DFT results

[DFT (r2SCAN)] TlSbTeSe (#160): formation enthalpy = -0.32 eV/atom
[DFT (r2SCAN)] NaHgPS4 (I-4): electron band mass = 0.49 m_0
[a learned potential, on a structure that the potential relaxed and DFT didn't] VSiB (Cmcm): V_MLIP (MLIP-relaxed geometry, not DFT-relaxed) = 9.97 Å3/atom, MLFF formation energy E_form of the MLFF-optimised structure without DFT re-optimisation = -0.530 eV/atom, MLIP energy above competing phases (MLIP-relaxed structure, no DFT relaxation) = 47 meV/atom
[DFT (r2SCAN)] hexagonal ditungsten trinitride: middle principal plasma frequency normalised by the highest = 1, α_sol (flat surface) = 63 %, visible light transmittance of a film 10 nm thick = 46 %, plasmonic figure of merit −ε′/ε″ at 633 nm = 0.00, 633 nm reflectivity = 34 %, ΔR between polarizations at 633 nm = 13 points
[DFT (r2SCAN)] Cs₃TiF₆ (#139): largest local magnetic moment (spin contribution) = 0.905 μB
[DFT (r2SCAN)] Pb₂MnO₄ (#114): V/N = 15.2 Å3/atom [observed: volume = 14.98 Å³/atom (diffraction)]
[AM05] LiAgIn₂Se₄ (#82): formation enthalpy = -0.62 eV/atom
[DFT (PBEsol)] W₃SiGe₅ (#5): formation enthalpy = 0.00 eV/atom
[HSE06 + SOC] SnGeSi₂ (#122): S_undoped(600 K) with DOS scattering = 111 uV/K, S_undoped(900 K) with DOS scattering = 124 uV/K
[DFT (r2SCAN)] BaSrZn2In2 (P-3m1): average QTAIM atomic volume of Ba = 31.4 Å³, average QTAIM atomic volume of Sr = 19.2 Å³, average QTAIM atomic volume of Zn = 26.5 Å³, average QTAIM atomic volume of In = 35.3 Å³
[DFT (r2SCAN)] CaPtGa (#62): D(E_F) with spin-orbit interaction = 0.53 per eV per atom
[r²SCAN with HSE06 band edges] Ba₆SnNb₄O₁₈ (#166), Ba vacancy defect (VBa), 6c (0, 0, 0.36) (remark: further charges may be stable): ε(+2/-2) − E_v = 0.73 eV, E_c − ε(+2/-2) = 4.04 eV
[r²SCAN+rVV10] R-3m CuRhO2(10-14) on Fd-3m Si(110), fit 2: shortest film–substrate distance = 1.65 Å
[DFT (r2SCAN)] Cu₂AgAu₉ (#123): V/N = 16.6 Å3/atom
[r²SCAN+U] LiCaCoF₆ (#15): E_hull = 7 meV/atom, crystal density = 3.33 g/cm^3
[DFT (PBEsol)] SrCaCdAsSb (Cmc21): formation enthalpy = -0.92 eV/atom
[r²SCAN with HSE06 band edges] Nb₂O₂(Se₂O₅)(SeO₃)₂ (#7), H interstitial (Hᵢ): ε(+1/-1) − E_v = 2.86 eV, E_c − ε(+1/-1) = 0.85 eV
[DFT (r2SCAN)] VRuPd (#36): size of the Ru NMR quadrupolar coupling C_Q = 13.2 MHz, highest nuclear quadrupole resonance frequency of ruthenium = 3.95 MHz, principal component of the electric field gradient at the palladium site = 8.28 ×10²¹ V/m², Pd quadrupolar asymmetry parameter η_Q = 0.06, size of the Pd NMR quadrupolar coupling C_Q = 132 MHz, highest nuclear quadrupole resonance frequency of palladium = 39.6 MHz
[HSE06 + SOC] ZrOSe (P213), electrons: thermopower S with 1e+18 carriers/cm³ at 900 K = -766 uV/K, thermopower S with 1e+19 carriers/cm³ at 900 K = -568 uV/K, thermopower S with 1e+20 carriers/cm³ at 900 K = -370 uV/K, thermopower S with 1e+21 carriers/cm³ at 900 K = -176 uV/K
[DFT (r2SCAN)] Au₄Al₃ (#139): Au–Al nearest-neighbor distance = 2.59 Å
[r²SCAN+rVV10] Ta2WTe6 (C2/m): total solar absorptance of an opaque surface = 61 %, T_vis of a 10 nm film = 34 %, spectral extent of optical hyperbolicity = 0.00 eV, mean imaginary part of the interband dielectric function from 800 to 2500 nm = 13
[DFT (r2SCAN)] non-crystalline Al-Si-Zr-Hf-O-N (cation ratio Al:Si:Zr:Hf = 50:24:14:12, N/(N+O) = 0.09) (remark: a learned potential made the glass): total dielectric constant (electronic + ionic) = 9.507
[DFT (r2SCAN)] Pd₈Zn₃P₂ (#65): Re ε_r at 633 nm wavelength = -6.9, ε_2 at 633 nm = 19
[hybrid DFT (HSE06)] Y₂ScN₃ (#71), (010) face, film 9.5 angstroms in thickness: surface ionization potential (IP) = 3.69 eV
[DFT (r2SCAN)] Y₃Ni₂Sn₃ (#63): number of electrons in occupied 5p states per Sn atom = 3.1, barycentre of the filled part of the Sn 5p band referenced to the Fermi energy = -2.72 eV
[DFT (r2SCAN)] V₄ZnInC₂ (#187): CIE 1976 lightness = 78, colour parameter a* = 0.00, CIE 1976 b* coordinate = 3, CIELAB chroma C* = 3
[r²SCAN with HSE06 band edges] SiGe (001)/HfOs interface (remark: this method failed its lab check): n-type barrier height = 0.61 eV, p-type barrier height = 0.42 eV
[DFT (r2SCAN)] Ni₂GaAl (#194): lattice constant a = 3.962 Å, c-axis length = 7.453 Å, crystal density = 7.018 g/cm^3, average nearest-neighbor distance ⟨d_NN⟩ = 2.407 Å
[AM05] MgZnTe₂ (#26): average high-frequency dielectric constant = 6.880, static refractive index n(0) averaged over directions = 2.623
[r²SCAN+rVV10] P6₃/mmc CuS (0001) covered by Fm3̄m Th (111): ideal work of separation = 3.91 J/m^2, shortest film–substrate distance = 2.73 Å, Φ(Th) − Φ(CuS) = -0.161 eV
[r²SCAN+rVV10] La₄N₂Br (#166): net magnetic moment μ = 0.00 μB per atom
[r²SCAN+rVV10] Ba2TeSe (P4/mmm): splitting of the top two valence bands = 0.00 eV